Computed values

r2SCAN predicts that TmRuSi (Pnma) has a S_vib(50 K) of 9.3 J/(mol K), a S_vib(100 K) of 31.5 J/(mol K), a S_vib(200 K) of 69.3 J/(mol K), a S_vib(298 K) of 95.7 J/(mol K), a S_vib(600 K) of 145.8 J/(mol K) and a S_vib(1000 K) of 183.6 J/(mol K).
r2SCAN gives SrRhAl4Si2 (P4/mmm) a softest optical mode frequency at q = 0 (negative if unstable) of 102.6 cm^-1, an average linear CTE at 300 K of 10.47 ppm/K, a thermodynamic Grüneisen parameter γ_th at 300 K of 1.485, an isobaric heat capacity C_p at T = 300 K of 181.52 J/(mol K) and a S_298.15 of 204.56 J/(mol K).
r2SCAN gives MgZn2BeO4 (I-42m) a S_vib(50 K) of 6.4 J/(mol K), a S_vib(100 K) of 28.0 J/(mol K), a S_vib(200 K) of 80.8 J/(mol K), a S_vib(298 K) of 130.4 J/(mol K), a S_vib(600 K) of 245.6 J/(mol K) and a S_vib(1000 K) of 341.6 J/(mol K).
r2SCAN gives La₄RuAu₃ (Pm) an E_hull of 0.0 meV/atom, a cohesive energy of 4.78 eV atom⁻¹, a density of states at the Fermi level of 0.76 per eV per atom, a γ_bare of 14.32 mJ/(mol K²), a mass per unit volume of 9.66 g/cm^3 and a DFT+SOC formation energy of -0.762 eV atom⁻¹.
r2SCAN predicts that Y₃Ag₂Si₄ (C2/m) has an E_hull of 4 meV/atom, a cohesive energy of 4.74 eV atom⁻¹, a density of states at the Fermi level of 0.34 per eV per atom, a γ_bare of 7.29 mJ/(mol K²) and a mass per unit volume of 5.44 g/cm^3.
r2SCAN predicts that La₄CoIn₁₂ (Im-3m) has an E_hull of 30 meV/atom, a cohesive energy of 3.43 eV atom⁻¹, a density of states at the Fermi level of 0.41 per eV per atom, a γ_bare of 16.3 mJ/(mol K²) and a mass per unit volume of 7.62 g/cm^3.
r2SCAN gives ScFe2Al10 (Cmcm) an E_hull of 20 meV/atom, a cohesive energy of 4.06 eV atom⁻¹, a density of states at the Fermi level of 0.30 per eV per atom, a γ_bare of 9.4 mJ/(mol K²) and a mass per unit volume of 3.66 g/cm^3.
r2SCAN gives LaFe₂SiN (Cmcm) an E_hull of 78 meV/atom, a cohesive energy of 5.29 eV atom⁻¹, a density of states at the Fermi level of 0.08 per eV per atom, a γ_bare of 1.00 mJ/(mol K²) and a mass per unit volume of 6.50 g/cm^3.
r2SCAN gives Mg₂RuZn₆ (C2/m) an E_hull of 84 meV/atom, a cohesive energy of 2.17 eV atom⁻¹, a density of states at the Fermi level of 0.28 per eV per atom, a γ_bare of 5.85 mJ/(mol K²) and a mass per unit volume of 6.19 g/cm^3.
r2SCAN predicts that stoichiometric CuAl has a relative formation volume of 0.0821 %, a ΔH_f of -46.0 kJ/mol and a reaction energy for formation from competing phases of -6.4 kJ/mol.
Experimentally, LiH (Fm-3m) has a linear thermal expansion coefficient of 42 10⁻⁶/K (298 K, X-ray lattice constant), a heat capacity of 27.87 J/(mol K) (298 K) and a standard entropy of 20 J/(mol K) (cubic). LDA gives LiH (Fm-3m) (remark: doubtful) an average linear CTE at 300 K of 25.00 ppm/K, a thermodynamic Grüneisen parameter γ_th at 300 K of 1.062, an isobaric heat capacity C_p at T = 300 K of 26.54 J/(mol K) and a S_298.15 of 17.090 J/(mol K).
r2SCAN predicts that Mg₃AgZn₈ (P3m1) has an E_hull of 0.0 meV/atom, a cohesive energy of 1.78 eV atom⁻¹, a density of states at the Fermi level of 0.25 per eV per atom, a γ_bare of 7.0 mJ/(mol K²) and a mass per unit volume of 6.20 g/cm^3.
PBEsol+DMFT gives YNi₃Ga₂ (Cmmm) a γ_el of 14.988 mJ/(mol K²).
PBEsol+DMFT predicts that TaVCrC₂ (R3m) has a γ_el of 10.595 mJ/(mol K²).
r2SCAN predicts that YMg₅Rh (Cmcm) has an E_hull of 0.0 meV/atom, a cohesive energy of 2.88 eV atom⁻¹, a density of states at the Fermi level of 0.41 per eV per atom, a γ_bare of 6.79 mJ/(mol K²) and a mass per unit volume of 3.42 g/cm^3.
PBEsol+DMFT gives Cr₈Co (I4/mmm) (-2.4% uniaxial strain along [100]) a γ_el of 50.283 mJ/(mol K²).
r2SCAN gives SrMg₂O₃ (Immm) a softest optical mode frequency at q = 0 (negative if unstable) of 115.5 cm^-1, an average linear CTE at 300 K of 11.11 ppm/K, a thermodynamic Grüneisen parameter γ_th at 300 K of 1.564, an isobaric heat capacity C_p at T = 300 K of 118.50 J/(mol K) and a S_298.15 of 110.40 J/(mol K).
r2SCAN predicts that La3AgSi2 (Pnma) has an E_hull of 34 meV/atom, a cohesive energy of 4.62 eV atom⁻¹, a density of states at the Fermi level of 0.38 per eV per atom, a γ_bare of 5.40 mJ/(mol K²) and a mass per unit volume of 5.81 g/cm^3.
a learned potential, harmonic, on a structure that the potential relaxed and DFT didn't predicts that Mg2Be8Se7S3 (P-4m2) (element: Mg) has an edge ratio ν_high/ν_low of the lowest-lying vibrational band gap predicted by an ML potential (1 for a gapless spectrum) of 1.09, a zero-point energy from a machine-learned potential of 60.6 meV/atom, a S_vib (298 K, MLIP) of 422 J/(mol K), a MLIP-predicted mean magnesium phonon frequency of 284 cm^-1 and a 1D u_rms (Mg, 298 K, ML potential) of 0.103 angstrom.
r2SCAN+rVV10 predicts that TiVBi (I4/mmm) has an E_hull of 112 meV/atom, a cohesive energy of 4.20 eV atom⁻¹, a density of states at the Fermi level of 0.72 per eV per atom, a γ_bare of 5.07 mJ/(mol K²), a mass per unit volume of 7.87 g/cm^3 and a DFT+SOC formation energy of -0.045 eV atom⁻¹.
r2SCAN predicts that ZrMo₂B₄ (Immm) has an E_hull of 76 meV/atom, a cohesive energy of 6.64 eV atom⁻¹, a density of states at the Fermi level of 0.35 per eV per atom, a γ_bare of 5.74 mJ/(mol K²) and a mass per unit volume of 7.55 g/cm^3.
r2SCAN predicts that YbAgSi (P-62m) has an E_hull of 19 meV/atom, a cohesive energy of 3.67 eV atom⁻¹, a density of states at the Fermi level of 1.74 per eV per atom, a γ_bare of 12.33 mJ/(mol K²), a mass per unit volume of 8.65 g/cm^3 and a DFT+SOC formation energy of -0.506 eV atom⁻¹.
r2SCAN gives NbVPt₂ (P4/mmm) an E_hull of 42 meV/atom, a cohesive energy of 6.27 eV atom⁻¹, a density of states at the Fermi level of 0.54 per eV per atom, a γ_bare of 5.12 mJ/(mol K²), a mass per unit volume of 14.68 g/cm^3 and a DFT+SOC formation energy of -0.649 eV atom⁻¹.
PBEsol+DMFT predicts that Hf₂ZrTi₃N₆ (C2/m) (at 3 GPa) has a γ_el of 11.58 mJ/(mol K²).